AgSi2P3 [Imm2] was studied in HSE06, where its calculated least direct gap equals 0.35 eV.
IrPt3Si4 [Pm] was studied in r²SCAN, where its density of states within about 0.4 eV of the Fermi level equals 0.211 states/eV per atom.
Within PET-OMat, quasi-harmonic to first order (on a structure that the potential relaxed and DFT didn't), PaTaRe2 [Fm-3m] is found to have a mean linear thermal expansion at 300 K by a learned potential of 7.1 10⁻⁶/K, a mean linear thermal expansion from 300 to 1000 K by a learned potential of 7.3 10⁻⁶/K, a mean Grüneisen parameter at 300 K by a learned potential of 1.99, a thermal expansion along a at 300 K by a learned potential of 7.1 10⁻⁶/K, a thermal expansion along b at 300 K by a learned potential of 7.1 10⁻⁶/K and a thermal expansion along c at 300 K by a learned potential of 7.1 10⁻⁶/K.
LaMgNSe [P3m1] was studied in r²SCAN, where its density equals 4.87 g/cm³, its energy above competing phases equals 70 meV/atom and its cohesive energy equals 4.85 eV/atom.
Within GGA-PBEsol, InGa2AlP4 [I-42m] is found to have a lowest optical phonon at the zone centre (negative if imaginary) of 86.48 cm⁻¹, a mean lattice thermal conductivity at 300 K of 35.98 W/(m K), a lattice thermal conductivity across the c axis at 300 K of 36.66 W/(m K), a lattice thermal conductivity along the c axis at 300 K of 34.62 W/(m K) and a mean lattice thermal conductivity at 300 K with a single isotope of each element of 36.55 W/(m K).
Na12BeTe3F8 [I-43m] was studied in r²SCAN, where its density equals 3.27 g/cm³, its energy above competing phases equals 4 meV/atom and its cohesive energy equals 3.62 eV/atom.
Within LDA, BAlN2 [R-3m] is found to have a calculated smallest direct gap of 3.719 eV.
Within vdW-DF2, NiSe [P6_3/mmc] (constrained to the NiS lattice) is found to have a density of states within about 0.2 eV of the Fermi level of 0.634 states/eV per atom, a mean Fermi velocity of 3.709 10⁵ m/s and a largest spin moment on one atom of 0.000 μB.
CoSnSb2 [R3m] was studied in PET-OMat-S (machine-learned potential), where its lowest optical phonon at the zone centre (negative if imaginary) equals 29.82 cm⁻¹.
Within PET-OMAD-S (machine-learned potential), Y2HfB6 [R-3m] is found to have a formation energy of -0.8 eV/atom.
fluorite-type AuGa2 (biaxially strained by -1.5% in the (001) plane) was studied in GGA-PBEsol, where its resistivity from phonons at 300 K (in the basal plane) equals 9.666 μΩ cm, its resistivity from phonons at 300 K (along c) equals 8.896 μΩ cm, its electron-phonon coupling constant λ equals 0.513 and its electrons' mean free path at 300 K equals 11.71 nm. Experiment gives unstrained AuGa2 (Fm-3m) a resistivity of 13 μΩ cm (295 K, quoted from Jan et al.). Experiment gives unstrained AuGa2 (fluorite, Fm-3m) an electron–phonon coupling constant of 0.442 (single crystal, by McMillan's formula, from measured Tc, assuming mu* = 0.1).
Na2Te2 [Pbam] was studied in HSE06, where its calculated least direct gap equals 0.78 eV.